DFT results

compound & symmetry & case & theory & remark & result & observed \\
\hline
ZnNiGe2O6 & R3 & - & r2SCAN+U & - & density 6.23 g/cm³; formation energy ΔEcp relative to the most competing phases 40 meV/atom & - \\
C6H6CuN8O4 & P21/c & - & r2SCAN+rVV10 & - & formation energy relative to the convex hull 303 meV/atom; atomization energy per atom 4.77 eV/atom; density 2.14 g/cm³ & - \\
Al4Cu3Pt2 & P2/m & Co dopant on a Cu site (next to 5 Al, 2 Cu and 3 Pt), 1 out of 12 & DFT-r2SCAN & - & energy of substitution 0.01 eV & - \\
TiMg14CaO16 & P4/mmm & - & r2SCAN+U & - & formation energy relative to the convex hull 67 meV/atom; density 3.64 g/cm³ & - \\
Y2FeAgC & P4/mmm & - & DFT-r2SCAN & - & elastic tensor component C11 203 GPa; elastic tensor component C12 37.6 GPa; elastic tensor component C13 39.4 GPa; elastic tensor component C33 257 GPa; elastic tensor component C44 40.4 GPa; elastic tensor component C66 37.7 GPa & - \\
MgNa2Si5O12 & P2/c & vacant Na site, 2e Wyckoff site, (x, y, z) = (0, 0.05, 0.25) & r2SCAN with HSE06 band edges & further charges may be stable & number of unpaired electrons in the 0 charge state 1; number of unpaired electrons in the -1 charge state 0.00 & - \\
red lead (Pb3O4) & - & T/K = 300 & DFT-r2SCAN & - & median mean free path of heat-carrying phonons 15 nm; median group speed of heat-conducting phonon modes 1.6 km/s; median heat-carrier lifetime 11 ps & - \\
RbCrS2O8 & P-3 & T/K = 600 & r2SCAN+U & - & size of cubic forces relative to harmonic forces in per cent for classical thermal motion 19 & - \\
Al3CuPN5 & C2221 & (1 5 0) facet & DFT-r2SCAN & - & surface energy per unit area 2.44 J m⁻² & - \\
PuPt & Cmcm & - & DFT-HSE06 & - & net spin moment 2.67 μ_B/atom & saturation moment per atom 0.11 μB (magnetisation) \\
Ca3Tl2Br8 & C2/m & - & r2SCAN+rVV10 & - & mean Bader atomic volume of thallium 33.5 Å³; mean Bader atomic volume of calcium 13.7 Å³; mean Bader atomic volume of bromine 41.8 Å³ & - \\
GaCu3Ba4 & Pmm2 & - & DFT-r2SCAN & - & ε″ (interband, 0.5 eV) 44; ε″ (interband, 0.75 eV) 29; ε″ (interband, 1 eV) 20; ε″ (interband, 1.25 eV) 19; ε″ (interband, 1.5 eV) 18; ε″ (interband, 2 eV) 14 & - \\